Simulation summary

## ZnBaAsF in No. 129
DFT-r2SCAN results
density: 5.75 g/cc
signed distance to the hull of all other phases (positive above): -25 meV atom⁻¹
cohesion energy: 3.92 eV/atom

## La2Pd5Ag in I4/mmm
DFT-r2SCAN results
Re ε_r at 633 nm wavelength: 13
Im(ε) at 633 nm: 21

## SiSTe in R-3m
vdW-DF3-opt2 results
average DOS within approximately ±0.2 eV of the Fermi level: 0.379 states/eV per atom

## stannite copper magnesium tin sulfide, Li dopant on a Mg site, at the chemical potential limit most favorable to the defect
r2SCAN with HSE06 band edges results
formation energy with the Fermi level at midgap: 0.17 eV

## chalcopyrite magnesium germanium phosphide, element: Mg
an NMR calculation (GIPAW in PBEsol) results
largest ²⁵Mg chemical shielding span Ω: 14.3 ppm

## NiCo₆Ge₂Si₂ in No. 156
SevenNet-l3i5 (machine-learned potential) results
remark: without LO-TO splitting
highest optical phonon frequency at Γ: 385 cm⁻¹

## Sr2LaPaBi4 in P2/m
r2SCAN+rVV10 results
electron density-of-states effective mass: 5.8 m0
300 K effective density of conduction-band states N_C: 3.5e+20 cm⁻³
splitting between the lowest and second-lowest conduction bands: 0.00 eV
hole eff. mass: 0.44 m0
valence-band density-of-states effective mass: 0.67 m0
N_v at room temperature: 1.4e+19 cm⁻³

## ilmenite-type VCuO₃ in No. 148
WC results
remark: doubtful: it includes the strain energy of another functional's geometry
enthalpy of formation: -1.71 eV/atom

## L12 FeNi3 in Pm-3m
PBE0 results
C33: 260 GPa
C44: 152 GPa
C66: 152 GPa
experiment: C44 123 GPa (rectangular parallelepiped resonance)

## BiPtPd₆ in No. 123
DFT-r2SCAN results
palladium 4d density of states at the Fermi energy per eV per palladium atom: 0.89
platinum 5d density of states at the Fermi energy per eV per platinum atom: 1.36
bismuth 6s density of states at the Fermi energy per eV per bismuth atom: 0.12
bismuth 6p density of states at the Fermi energy per eV per bismuth atom: 0.25

## Ga₂Cu₂STe₃ in No. 5
N12 results
transverse elastic wave velocity in the polycrystal: 2.214 km s⁻¹
Debye temperature from elastic wave velocities: 252.8 K

## Co₃SrCs₂F₁₂ in No. 12
r2SCAN+U results
hull distance: 14 meV atom⁻¹
density: 4.33 g/cc

## wurtzite aluminum nitride in No. 186, complex of a Sc dopant on an Al site and a Si dopant on an Al site
DFT-HSE06 results
remark: shallow levels aren't counted
highest stable charge state q_max: 1 e
lowest stable charge state: -1 e

## defect stannite ZnGa2Se4 in I-42m, at 300 K
DFT-r2SCAN results
median heat-carrier MFP: 94 nm
median velocity of the phonons responsible for heat conduction: 2.1 km s⁻¹
median τ_ph (heat carriers): 44 ps

## Ag2CuTe2S6 in C2/m
DFT-r2SCAN results
magnetic moment: 0.00 Bohr magnetons per atom

## W₂Ce₃N₆ in No. 139
DFT-r2SCAN results
cell volume per atom: 13.9 Å^3/atom